{"formula": "amorphous Sb49Te32S19", "xc": "r2SCAN+rVV10", "remark": "a learned potential made the glass; this method failed its lab check; its conductivities tend to be low", "Allen-Feldman thermal conductivity (100 K) [W/(m K)]": 0.149, "Allen-Feldman thermal conductivity (150 K) [W/(m K)]": 0.157, "Allen-Feldman thermal conductivity (200 K) [W/(m K)]": 0.160, "Allen-Feldman thermal conductivity (250 K) [W/(m K)]": 0.161, "Allen-Feldman thermal conductivity (400 K) [W/(m K)]": 0.163, "Allen-Feldman thermal conductivity (500 K) [W/(m K)]": 0.163}
{"formula": "Sc₂Ir₃Rh₃B₄", "sg": "P2/m, No. 10", "xc": "r2SCAN+SOC", "density of states within about 0.4 eV of the Fermi level [states/eV per atom]": 0.381}
{"formula": "Nb2CAs MAX phase", "sg": "P63/mmc", "case": "neutral As vacancy, As-rich", "xc": "r²SCAN", "defect formation energy [eV]": 2.4}
{"formula": "amorphous 32.9BaO–13.3Bi₂O₃–53.8SiO₂ (mol%)", "xc": "r2SCAN+rVV10", "remark": "a learned potential made the glass; this method failed its lab check; its conductivities tend to be low", "Allen-Feldman thermal conductivity (100 K) [W/(m K)]": 0.279, "Allen-Feldman thermal conductivity (150 K) [W/(m K)]": 0.345, "Allen-Feldman thermal conductivity (200 K) [W/(m K)]": 0.389, "Allen-Feldman thermal conductivity (250 K) [W/(m K)]": 0.420, "Allen-Feldman thermal conductivity (400 K) [W/(m K)]": 0.476, "Allen-Feldman thermal conductivity (500 K) [W/(m K)]": 0.497}
{"formula": "Rb2Pt(IO3)6", "sg": "R-3", "xc": "r²SCAN", "distance to the next valence band [eV]": 0.00}
{"formula": "MgZn₂Ga₃", "sg": "R3̄m, No. 166", "xc": "r²SCAN", "plasma frequency [eV]": 7.32, "rms Fermi velocity [×10⁵ m/s]": 10.7, "resistivity times mean free path [×10⁻¹⁶ Ω m²]": 10.4, "lowest plasma frequency [eV]": 5.47, "highest plasma frequency [eV]": 8.08, "resistivity times mean free path along best axis [×10⁻¹⁶ Ω m²]": 8.68}
{"formula": "Cu₂HgSnSe₂Te₂", "sg": "Fmm2, No. 42", "xc": "r2SCAN+rVV10", "density of states within about 0.2 eV of the Fermi level [states/eV per atom]": 0.078}
{"formula": "Sc₆Al₂O", "sg": "Fm3̄m, No. 225", "xc": "r²SCAN", "density of states within about 0.2 eV of the Fermi level [states/eV per atom]": 1.009}
{"formula": "Bi₂TeSe₆", "sg": "R3̄m, No. 166", "xc": "r2SCAN+rVV10", "energy of formation [eV/atom]": -0.1}
{"formula": "brannerite-type magnesium metavanadate", "xc": "r2SCANh", "volume [Å³/atom]": 11, "expt.": "volume = 11.28 Å³/atom (diffraction)"}
{"formula": "CaAgAl₄", "sg": "F4̄3m, No. 216", "xc": "PET-OMAD-S (machine-learned potential)", "lowest optical phonon at the zone centre (negative if imaginary) [cm⁻¹]": -57.72}
{"formula": "Ca₂La₅Y", "sg": "I4/mmm, No. 139", "xc": "r²SCAN", "elastic constant (C11) [GPa]": 24.8, "elastic constant (C12) [GPa]": 25.4, "elastic constant (C13) [GPa]": 19.4, "elastic constant (C33) [GPa]": 35.8, "elastic constant (C44) [GPa]": 18.8, "elastic constant (C66) [GPa]": 19.7}
{"formula": "Pd₅ZnS", "sg": "P4/mmm, No. 123", "xc": "r²SCAN", "plasma energy [eV]": 2.9, "root mean square Fermi speed [×10⁶ m/s]": 0.38, "states of both spins at Fermi level [per eV per atom]": 0.33, "electron phonon coupling lambda": 0.31, "transport electron phonon coupling": 0.31, "phonon energy below which half of the transport coupling lies [meV]": 12}
{"formula": "MgF₂(110)/TaC(100) interface", "xc": "r2SCAN+rVV10", "remark": "an idealized interface; this method failed its lab check", "inverse interface capacitance with frozen ions [m²/F]": -0.3, "added equivalent oxide thickness with frozen ions [Å]": -0.1}
{"formula": "TiWMn₄", "sg": "P3̄m1, No. 164", "xc": "r²SCAN", "bulk modulus [GPa]": 278}
{"formula": "CdZnTe₂(100) [zincblende (110)] deposited on HfPdSn(110)", "xc": "r2SCAN+rVV10 with HSE06 band edges", "valence offset (film less substrate) [eV]": -1.02, "conduction offset (film less substrate) [eV]": -0.0695}
{"formula": "Cu2InSn", "sg": "Pmmn", "case": "(100) surface, 4.1 Å film", "xc": "r²SCAN", "remark": "doubtful", "density of states within about 0.2 eV of the Fermi level [states/eV per atom]": 0.567}
{"formula": "ZnRhF5", "sg": "C2/c", "case": "(110) surface, ending in Zn over F", "xc": "r²SCAN", "outer atoms move out from slab middle (Zn) [Å]": -1.49}
{"formula": "La₅AuGa₄Al₁₅", "sg": "I4mm, No. 107", "xc": "r²SCAN", "permittivity at 633 nm (ε1)": -5.2, "permittivity at 633 nm (ε2)": 26}
{"formula": "Ag₆Au₃Sn", "sg": "P2₁/m, No. 11", "xc": "r²SCAN", "electrons per atom (filled shells, Sn 5p)": 3.0, "band centre from the Fermi level (filled shells, Sn 5p) [eV]": -3.55}
{"formula": "AgScHfS4", "sg": "Imma", "case": "electrons", "xc": "HSE06 + SOC", "Seebeck coefficient at 600 K (doping 1e+18 per cm³) [μV/K]": -517, "Seebeck coefficient at 600 K (doping 1e+19 per cm³) [μV/K]": -325, "Seebeck coefficient at 600 K (doping 1e+20 per cm³) [μV/K]": -171, "Seebeck coefficient at 600 K (doping 1e+21 per cm³) [μV/K]": -81}
{"formula": "Li₂NiMn(PO₄)₂", "sg": "P2₁/m, No. 11", "xc": "r2SCAN+U", "mean spins with what they induce (Ni) [μB]": 2, "mean spins with what they induce (Mn) [μB]": 5}
{"formula": "a-Sc₀.₆La₀.₄O₁.₅/MoS₂ monolayer stack", "xc": "dielectric-dependent PBE0", "remark": "a learned potential made the glass; this method failed its lab check", "computed insulator gap [eV]": 5.620}
{"formula": "Hf9W4Se", "sg": "P63/mmc", "xc": "r²SCAN", "states at Fermi level with spin-orbit coupling [per eV per atom]": 0.73}
{"formula": "Mn₂ZnC", "sg": "P6₃/mmc, No. 194", "xc": "r²SCAN", "permittivity at 633 nm (ε1)": 0.32, "permittivity at 633 nm (ε2)": 21}
{"formula": "Sr2PtAl7", "sg": "P-4m2", "xc": "r²SCAN", "mean Bader basin volume (Sr) [Å³]": 19.1, "mean Bader basin volume (Pt) [Å³]": 33.7, "mean Bader basin volume (Al) [Å³]": 20.0}
{"formula": "TaNiB2", "sg": "Pnma", "xc": "r²SCAN", "mean interband ε2 from 800 to 2500 nm": 41}
{"formula": "epsilon-Ti2N", "sg": "P42/mnm", "case": "at 300 K", "xc": "r²SCAN", "cubic forces at classical thermal displacements percent of harmonic": 12, "four phonon percent of heat carrying phonons scattering": 3, "tunnelling percent of conductivity": 0.00}
{"formula": "Ir₂VIn", "sg": "P4/mmm, No. 123", "xc": "r²SCAN", "states at Fermi level with spin-orbit coupling [per eV per atom]": 0.43}
{"formula": "(011) Ba₂Pt₂Ag surface", "sg": "Immm, No. 71", "case": "terminated by Ag over Pt", "xc": "r²SCAN", "work function [eV]": 3.5}
{"formula": "Al₆TeO₁₂", "sg": "C2/m, No. 12", "xc": "HSE06", "computed band gap [eV]": 4.1}
{"formula": "C₁₀H₃₀N₄NiO₆", "sg": "P1̄, No. 2", "xc": "r2SCAN+rVV10", "energy above hull [meV/atom]": 59, "cohesive energy [eV/atom]": 4.17, "density [g/cm³]": 1.52}